{"formula": "Ga1 In3", "sg": "Imm2", "xc": "DFT-r2SCAN", "mean Bader basin volume (In) [Å³]": 25.6, "mean Bader basin volume (Ga) [Å³]": 21.8}
{"formula": "silver tetraiodozincate (Ag2ZnI4)", "sg": "I-4", "xc": "r²SCAN+SOC", "electron effective mass [m_e]": 0.25}
{"formula": "Lu3 S1 Sb2", "sg": "P-3m1", "xc": "DFT-PBEsol", "lowest optical phonon at the zone centre (negative if imaginary) [cm⁻¹]": 72.63, "resistivity from phonons at 300 K (in the basal plane) [μΩ cm]": 28.41, "resistivity from phonons at 300 K (along c) [μΩ cm]": 55.87, "electron-phonon coupling constant λ": 0.334, "electrons' mean free path at 300 K [nm]": 7.828}
{"formula": "Au1 Cu1 S1", "sg": "Cmcm", "xc": "DFT-r2SCAN", "mean phonon frequency (Cu) [cm-1]": 128, "mean phonon frequency (Au) [cm-1]": 82, "mean phonon frequency (S) [cm-1]": 310}
{"formula": "Ag1 Rh1 V1 W1", "sg": "Pmmm", "xc": "MACE-MPA-0 (machine-learned potential)", "remark": "doubtful: it relaxed to a cell whose proportions differ from the given one's by over 8%", "lowest optical phonon at the zone centre (negative if imaginary) [cm⁻¹]": -27.92}
{"formula": "CaSn3", "sg": "Pm-3m", "xc": "DFT-r2SCAN", "volume [Å³/atom]": 26.7, "experimental value": "volume = 26.49 Å³/atom (diffraction)"}
{"formula": "Ir7 Zr1", "sg": "Fm-3m", "xc": "DFT-r2SCAN", "remark": "metallic, and in good metals electrons carry most of the heat", "electronic thermal conductivity by Wiedemann Franz at 300 K [W/(m K)]": 79, "bulk over shear modulus": 1.61, "longitudinal sound speed [km/s]": 5.47, "transverse sound speed [km/s]": 3.19, "mean sound speed [km/s]": 3.53, "Debye temperature [K]": 428, "minimum lattice thermal conductivity [W/(m K)]": 1.1}
{"formula": "tin(IV) sulfate (Sn(SO4)2)", "sg": "P-3", "xc": "r²SCAN+rVV10", "volume [Å³/atom]": 12.6}
{"formula": "As1 In2 P1", "sg": "P-4m2", "case": "evaluated at temperature T = 300 K", "xc": "r²SCAN+rVV10", "cubic forces at classical thermal displacements percent of harmonic": 18, "four phonon percent of heat carrying phonons scattering": 32, "tunnelling percent of conductivity": 0.00}
{"formula": "MoNi3Cu4", "sg": "P-4m2", "xc": "DFT-PBEsol", "magnetic moment [μB/atom]": 0.00}
{"formula": "CsTi5Te8", "sg": "C2/m", "xc": "r²SCAN+rVV10", "field gradient Vzz (Cs) [×10²¹ V/m²]": 7.33, "field gradient's asymmetry (Cs)": 0.47, "quadrupole coupling size (Cs) [MHz]": 0.608, "highest NQR line (Cs) [MHz]": 0.127}
{"formula": "C12H12Br2CdN4O6", "sg": "Fdd2", "xc": "r²SCAN+rVV10", "electron mass (along c) [m_e]": 7.4, "electron mass (along a) [m_e]": 26}
{"formula": "Cu2HgTe2", "sg": "Pmmn", "xc": "DFT-PBEsol", "volume [Å³/atom]": 21.3}
{"formula": "Ca4Ta6O19", "sg": "I23", "xc": "DFT-r2SCAN", "energy above hull [meV/atom]": 117, "cohesive energy [eV/atom]": 6.98, "density [g/cm³]": 6.49, "formation energy with spin-orbit coupling [eV/atom]": -3.185}
{"formula": "K1 Mn1 Na1 O2", "sg": "Cccm", "xc": "r²SCAN+U", "nearest neighbours (Mn–O) [Å]": 2.03, "nearest neighbours (Na–O) [Å]": 2.26, "nearest neighbours (K–O) [Å]": 2.81}
{"formula": "C4H5BrN2O", "sg": "P-1", "case": "-3% biaxial strain in the (001) plane", "xc": "r²SCAN+D3(BJ)", "remark": "doubtful", "electron effective mass [m_e]": 3.48}